Simulation summary

Within r2SCAN+U+rVV10, Cs<sub>2</sub>LiCu<sub>2</sub>Br<sub>6</sub> (C2/m, no. 12) is found to have a 5p orbital population per Cs atom (occupied states) of 6.0, a band center ε_5p − E<sub>VBM</sub> of occupied Cs states of -7.14 eV, a 3d orbital population per Cu atom (occupied states) of 9.7, a band center ε_3d − E<sub>VBM</sub> of occupied Cu states of -2.50 eV, a 4p orbital population per Br atom (occupied states) of 5.6 and a band center ε_4p − E<sub>VBM</sub> of occupied Br states of -1.93 eV.
Within r2SCAN meta-GGA, triclinic silver dimolybdate(010) surface (outermost layer 2 O, subsurface O, from the bulk band edges) is found to have an E<sub>vac</sub> − E<sub>VBM</sub> of 6.12 eV.
Within r2SCAN+rVV10, Rb2PuZrTe4 (P2/m) is found to have an ω<sub>p</sub> of 1.33 eV, a r.m.s. Fermi speed of 2.21 ×10⁵ m/s, a resistivity–mean free path product (ρλ) of 67.4 ×10⁻¹⁶ Ω m², a minimum plasma frequency of 0.26 eV, a highest plasma frequency ω<sub>p</sub> in any direction of 1.64 eV and a resistivity–mean free path product along the best axis of 43.1 ×10⁻¹⁶ Ω m².
Within DFT-LDA, beta-Y2Si2O7 (C2/m) is found to have a formation energy from the elements of -3.62 eV/atom.
Within r2SCAN+rVV10, C<sub>6</sub>H<sub>8</sub>CdN<sub>10</sub>S<sub>2</sub> (P2<sub>1</sub>/c, no. 14) is found to have an atomic volume of 11.4 Å³/atom. Experiment gives it a volume of 12.19 Å³/atom (293 K, diffraction).
pyrostilpnite (silver thioantimonite) was studied in r2SCAN meta-GGA, where its ε<sub>s</sub> equals 14.6. Measurements on Ag3SbS3 (pyrargyrite, R3c) find a static permittivity of 27 (300 K).
CaFe<sub>2</sub>In<sub>3</sub> (Cmcm, no. 63) was studied in r2SCAN meta-GGA, where its shortest Fe–In distance equals 2.66 Å and its shortest Ca–Fe distance equals 3.40 Å.
Within r2SCAN+rVV10, NaFeS2 (C2/m) (remark: elastically unstable) is found to have a density ρ of 2.71 g/cm^3.